With r2SCAN+rVV10, we obtain for La2CI2 (space group P-3m1) a magnetic moment per atom of 0.00 μB/atom.

With DFT (r2SCAN), we obtain for CuAl<sub>3</sub> (space group I4/mmm, #139) an ab-plane ρ × λ of 5.932 10⁻¹⁶ Ω m² and a c-axis resistivity scaling figure of merit (ρ<sub>0λ</sub>) of 6.606 10⁻¹⁶ Ω m².

With hybrid DFT (HSE06), we obtain for ScSi2NbO8 (space group I-4m2) a calculated electronic band gap of 4.38 eV.

Calculations on MgPd<sub>4</sub>In<sub>2</sub>Si (space group P4/mmm, #123) with r2SCAN, from the optical spectrum yield an intraband plasma frequency of 7.09 eV.

Calculations on LaMn<sub>2</sub>AcO<sub>6</sub> (space group R32, #155) (double counting: following, kelvin: 600) with PBEsol+DMFT at 600 K yield a magnetic-ion character at the poorer band edge in DMFT, set to 0 if gapless or if a wide band determines the gap of 0.0 % and a mean persistent Mn moment (DMFT) of 3.9 μB.

Calculations on MgZn (space group Pmma, #51) with DFT-PBE yield a density of states within about 0.4 eV of the Fermi energy of 0.279 states/eV per atom.

With optB86b-vdW, we obtain for NH<sub>4</sub>Cl<sub>3</sub> (space group R3m, #160) a mean atomic volume of 13.6 Å^3/atom.

With DFT-PBEsol, we obtain for cubic Laves phase YNi<sub>2</sub> a density of states within about 0.2 eV of the Fermi energy of 0.514 states/eV per atom, a G<sub>Hill</sub> of 52.76 GPa, an E<sub>VRH</sub> of 139.7 GPa, a single-crystal elastic constant C11 of 185.8 GPa, a single-crystal elastic constant C12 of 105.9 GPa and a single-crystal elastic constant C44 of 63.51 GPa.

Calculations on KH (space group Fm-3m) with PET-OMAD-S (machine-learned potential) (remark: without LO-TO splitting) yield an ω<sub>max</sub>(Γ) of 442 1/cm.

With DFT (r2SCAN), we obtain for LiPtZn<sub>2</sub> (space group Fm-3m, #225) a magnetic moment per atom of 0.00 μB/atom.

Calculations on TmMn<sub>6</sub>GaGe<sub>5</sub> (space group Cmm2, #35) with DFT (r2SCAN) yield a crystal density of 7.80 g cm⁻³, a formation energy ΔE<sub>cp</sub> relative to the most competing phases of 36 meV per atom and a density of states at the Fermi energy of 0.43 per eV per atom.

With Vashishta (force field), we obtain for beta-cristobalite SiO<sub>2</sub> (space group I-42d, #122) (+2% uniaxial strain along [001]) a mean atomic volume of 14.6 Å^3/atom. When unstrained SiO2 (P3221) is measured, the volume is 12.56 Å³/atom (diffraction).